Computed values

crystal, symmetry, lab value, theory, result
GeSe, #160, GeSe (Pnma): bulk modulus = 37.9 GPa, r2SCAN, bulk modulus B_0 32 GPa
NaAsF4, P21/c, -, r2SCAN+rVV10, average net Bader charge per Na atom 0.91 e; average net Bader charge per As atom 2.08 e; average net Bader charge per F atom -0.75 e